DFT results

| Compound | Symmetry | System | Theory | Remark | Result | observed |
|---|---|---|---|---|---|---|
| hcp Cd | P63/mmc, No. 194 | shear strain of +3% between the [0001] and [11-20] directions | DFT-r2SCAN | - | theoretical electronic band gap 0.0 eV | unstrained Cd (P63/mmc): band gap = 0 eV (a metal, no gap) |
| GaAl2BN4 | I-42m, No. 121 | +0.8% equibiaxial strain in (100) | DFT-PBEsol | - | m_e* 0.39 mₑ | - |
| PtAu | P63/mmc | - | DFT-PBEsol | - | crystallographic density D_x 20.38 g/cm³; Fermi-level density of states 0.50 per eV per atom | - |
| WAs | I41md, No. 109 | using the NbAs cell parameters | DFT-PBEsol | - | nearest-neighbor distance averaged over all atoms 2.604 Å; average distance from the W site to its 6 nearest neighbors 2.607 Å | - |
| CaCO3 | P21 | - | DFT-r2SCAN | without LO-TO splitting | ω_max(Γ) 1498 cm⁻¹ | CaCO3 (Pnma): highest zone-centre phonon = 1575 cm⁻¹ (298 K, Raman spectroscopy) |
| MnTi2Br6 | C2/m | - | r²SCAN+U | - | formation energy from the elements -1.4 eV atom⁻¹ | - |
| LuMg2S3 | C2/m, No. 12 | - | DFT-r2SCAN | - | solar absorptance of a flat surface 66 %; T_vis (daylight, 200 nm thick film) 6 % | - |
| P2SeS2 | C2, No. 5 | - | r²SCAN+rVV10 | - | static ε_r 8 | - |
| Ta2Co3Ir | P-3m1 | - | DFT-PBE | - | V/N 14 Å³/atom | - |
| alpha-SnO | P4/nmm, No. 129 | free-standing 2D crystal, layer count 4 | PBE+D3(BJ) | - | cleavage energy 0.6 J/m^2 | - |
| TiNbO4 | Cmmm, No. 65 | - | DFT-r2SCAN | - | formation energy from the elements -3.0 eV atom⁻¹ | - |
| L10 AuCu | P4/mmm | +0.5% biaxial strain in the (001) plane | RPBE | - | density of states N(E) averaged over approximately E_F ± 0.2 eV 0.264 states/eV per atom; ⟨v_F⟩ 13.43 10⁵ m/s | - |
| layered LiCoO2 | R-3m, No. 166 | temperature: 300 | Boltzmann equation in r²SCAN+U | - | average lattice thermal conductivity at 300 K from the Boltzmann transport equation with r2SCAN+U 30.32 W/(m·K) | thermal conductivity = 4 W/(m K) (polycrystal, 280 K, steady-state) |
| 3R-AgInO2 | - | +1.2% equibiaxial strain in (0001) | DFT-PBEsol | - | lowest zone-center optical phonon frequency (negative if imaginary) 85.22 cm⁻¹; isotropic average of the lattice thermal conductivity tensor at 300 K 17.80 W/(m·K); lattice contribution to the thermal conductivity normal to the c axis at 300 K 15.30 W/(m·K); lattice thermal conductivity κ_L along c at 300 K 22.80 W/(m·K); mean phonon thermal conductivity κ_ph at 300 K, excluding phonon-isotope scattering 17.88 W/(m·K) | - |
| Cs2Te2 | Immm, No. 71 | - | G₀W₀@r²SCAN (with r²SCAN's spin-orbit coupling added) | - | theoretical E_g^dir (G0W0+SOC) 2.94 eV; theoretical energy difference between the lowest direct and fundamental quasiparticle gaps (G₀W₀ including spin–orbit coupling) 0.37 eV | - |
| BiInTeSe2 | R3m | - | DFT-r2SCAN | - | formation energy from the elements -0.4 eV atom⁻¹ | - |
| LiTaPd2 | I4/mmm, No. 139 | - | DFT-PBEsol | - | crystallographic density D_x 11.51 g/cm³; Fermi-level density of states 0.34 per eV per atom | - |
| LiNi3O4 | Immm, No. 71 | double counting: following, kelvin: 600 | PBEsol+DMFT at 600 K with no U on the anions | - | DMFT magnetic-ion character of the band-edge states (lesser of the two edge values, 0 if there is no gap or a broad band defines it) 0.0 % | - |
| OsCu2Be3 | P4/mmm, No. 123 | - | DFT-r2SCAN | - | crystallographic density D_x 9.44 g/cm³; cohesive energy per atom 4.64 eV atom⁻¹; Fermi-level density of states 0.32 per eV per atom | - |
| Mo | Im-3m, No. 229 | [111] axis strained uniaxially by +2% | PET-MAD-S 1.6 (machine-learned potential) | - | ΔE vs. the undeformed cell 4.603 meV atom⁻¹; uniaxial stress σ (positive in tension) 4.620 GPa | - |
| SnSiO4 | F-43m | - | B3LYP | - | theoretical electronic band gap 4.8 eV | - |
| Mg3TeO6 | R-3, No. 148 | - | the RPA on formation and cohesion (on PBEsol's orbitals) | - | formation energy from exact exchange plus RPA correlation (EXX+RPA) -2.36 eV atom⁻¹; atomisation energy per atom within the random phase approximation (RPA) 4.43 eV atom⁻¹ | - |
| LaSb2Te | Cmcm | - | DFT-r2SCAN | - | formation energy from the elements -0.9 eV atom⁻¹ | - |
| Li2GeO3 | Pna21 | - | r²SCAN, for one domain at 0 K | - | magnitude of d_33 along [001] 5.9 pC/N | - |
| TiMoN | R3m, No. 160 | - | DFT (LDA) | - | V/N 12 Å³/atom | - |
| Tl2AlSe2Br | Cmme, No. 67 | - | HSE06+D3 | - | theoretical electronic band gap 2.0 eV | - |
| alpha-Ge3N4 | - | substitutional carbon on the nitrogen site (CN) (site 3 of 4), substitution level 1/16 | DFT-r2SCAN | - | theoretical largest E_g near the Fermi energy 1.212 eV; theoretical gap between the highest occupied and lowest unoccupied levels 1.212 eV | - |
| MgSe | Cmc21 | - | DFT-PBEsol | - | directionally averaged hole effective mass (harmonic mean) 0.482 mₑ; G_VRH 14.51 GPa; Young's modulus (Voigt–Reuss–Hill average) 39.55 GPa; maximum phonon frequency at Γ (simulation cell) 311.0 cm⁻¹; Poisson's ratio (Hill) 0.363; polycrystalline longitudinal sound velocity 4.532 km/s | - |
| V3BC2 | P-3m1, No. 164 | - | DFT-r2SCAN | - | V/N 9 Å³/atom | - |
| LuCuH2F2 | R3m, No. 160 | - | PBE+D3(BJ) | - | formation energy from the elements -1.4 eV atom⁻¹ | - |
| Mg2FeCl6 | Fm-3m, No. 225 | - | DFT-PBEsol | doubtful | formation energy from the elements -0.9 eV atom⁻¹ | - |
| Pb6SeS5 | C2/m | -1.5% biaxial strain in the (010) plane | DFT-PBE | - | distance from sulfur to the furthest atom in its first coordination sphere 3.031 Å; lattice strain perpendicular to the (010) planes 1.145 % | - |